First-principles data

GeNb2O6 (R3, rhombohedral); DFT (r2SCAN); ΔE_hull 72 meV atom⁻¹; cohesive energy per atom 6.23 eV/atom; mass per unit volume 4.79 g cm⁻³
Ca3Cr2Si3O12 (Ia-3d, cubic); PBE+D3 (remark: in its own antiferromagnetic order); magnetic moment per atom 0.00 Bohr magnetons per atom
SnSe2 (0001)/MgBr2 (0001) interface; r2SCAN+rVV10; separation work 0.231 J/m^2; d_min (film–substrate) 3.95 Å; dipole-induced potential shift at the interface 0.0694 eV
LaHCl2 (R3m); r2SCAN+rVV10; mean atoms-in-molecules (AIM) basin volume for La 19.7 Å^3; mean atoms-in-molecules (AIM) basin volume for H 8.3 Å^3; mean atoms-in-molecules (AIM) basin volume for Cl 30.9 Å^3
Sc2Ti5B8C3 (P-3m1, trigonal); r2SCAN+rVV10; magnetic moment per atom 0.00 Bohr magnetons per atom
Bi5Zr2O12 (20-1) (C2/m, monoclinic), terminated by a half layer of Bi, with Bi and 2 O beneath; DFT (r2SCAN); average surface stress (fxx + fyy)/2 (positive in tension) 1.0 N/m
InNbP2O8 (C2/m, monoclinic), 3 GPa; HSE06+BSE; optical transition energy (median) 5.971 eV
BaLa2O4 (Cmcm), holes; r2SCAN with spin–orbit coupling; maximum power factor per unit relaxation time (PF/τ) at 300 K 26 ×10¹⁰ W/(m K² s); maximum power factor per unit relaxation time (PF/τ) at 600 K 37 ×10¹⁰ W/(m K² s); maximum power factor per unit relaxation time (PF/τ) at 900 K 37 ×10¹⁰ W/(m K² s)
RhSiS3 (R-3); r2SCAN+rVV10; exfoliation energy normalised by in-plane area 21.7 meV/Å²; exfoliation energy per unit area without the van der Waals term 4.6 meV/Å²
ordered In0.5Al0.5Sb (P-4m2, tetragonal), hole carriers; r2SCAN with spin–orbit coupling (remark: The undoped crystal's own electrons and holes change the coefficient by 10 μV/K or more up to 10¹⁸ per cm³ at 900 K, and the second set's often at heavier doping and lower temperature too. Those values hang on the gap, and on giving electrons and holes the same relaxation time. r2SCAN usually makes a gap too narrow. HSE06 gives these bands a gap of 1.02 eV); maximum power factor per unit relaxation time (PF/τ) at 300 K 4.9 ×10¹⁰ W/(m K² s); maximum power factor per unit relaxation time (PF/τ) at 600 K 16 ×10¹⁰ W/(m K² s); maximum power factor per unit relaxation time (PF/τ) at 900 K 34 ×10¹⁰ W/(m K² s)
Sc2Cr2Ge2C (C2/m, monoclinic); DFT (r2SCAN); per-atom electron population of the occupied Ge(4p) states 3.2; EF-referenced center of mass of the occupied Ge 4p partial DOS -3.34 eV; per-atom electron population of the occupied C(2p) states 3.4; EF-referenced center of mass of the occupied C 2p partial DOS -3.60 eV
CsCl-type VFe; DFT (r2SCAN); magnetic moment per atom 0.40 Bohr magnetons per atom [lab value: net moment 0.41 μB/atom (roughly)]
BaNb7O9 (001) (P4/mmm, tetragonal); RPBE; RPBE E_ads(H2O, molecular) -0.57 eV
C11H16Cl3N5Pd (P-1, triclinic), Se_Cl, 2i site at (0.05, 0.89, 0.79), in equilibrium with the host's decomposition products; r2SCAN+rVV10 with HSE06 band edges; formation energy with the Fermi level at midgap 0.66 eV
WMo2O6 (P42/mnm, tetragonal); r2SCAN+U; largest sphere-integrated spin magnetisation 1.67 Bohr magnetons; relative energy of the lowest-lying non-altermagnetic spin structure (lowest altermagnet taken as zero) -41 meV per magnetic atom
Mg4Ir7Ge6 (Im-3m, cubic), Ir-193 Mossbauer data; DFT (r2SCAN); average Mössbauer isomer shift (IS) referenced to iridium metal -0.41 mm/s
Y2Pt6B (R-3m, rhombohedral); DFT (r2SCAN); bulk modulus B0 190 GPa
BaSb (P-62m, hexagonal), calculated at 300 K; r2SCAN+rVV10; frequency at 50% cumulative lattice thermal conductivity for 100 nm grains 42 1/cm; frequency at 90% cumulative lattice thermal conductivity for 100 nm grains 86 1/cm
CrRu5 (Amm2, orthorhombic); r2SCAN with spin–orbit coupling; magnetocrystalline anisotropy energy per unit volume 0.17 MJ/m³; magneto-crystalline anisotropy energy E_MCA 0.087 meV per magnetic atom
MgHgS2 (R3m); DFT (r2SCAN); bulk modulus B0 59 GPa
N-Nb2O5 (20-1) (C2/m, monoclinic), terminated by O (out of NbO), with Nb (out of NbO2), 2 O (out of NbO2), Nb (out of NbO) and 2 O beneath, from the bulk band edges; DFT (r2SCAN); surface ionization potential 6.31 eV [lab value: Nb2O5 (phase not stated): surface ionisation energy 7.79 eV]
SrPd4F12 (Im-3, cubic); DFT (r2SCAN); splitting between spin-up and spin-down bands averaged over the top 1 eV of filled states 0.018 eV; average spin splitting within 1 eV above the conduction band minimum 0.015 eV; relative energy of the lowest-lying non-altermagnetic spin structure (lowest altermagnet taken as zero) 12 meV per magnetic atom
KRaP (Pnma); r2SCAN+rVV10; ΔE_hull 0.0 meV atom⁻¹; cohesive energy per atom 2.84 eV/atom; mass per unit volume 4.17 g cm⁻³; ΔEf with SOC -0.794 eV/atom
BaLa5S6 (C2/m, monoclinic); r2SCAN+rVV10; ρλ along the worst axis 17.1 ×10⁻¹⁶ Ω m²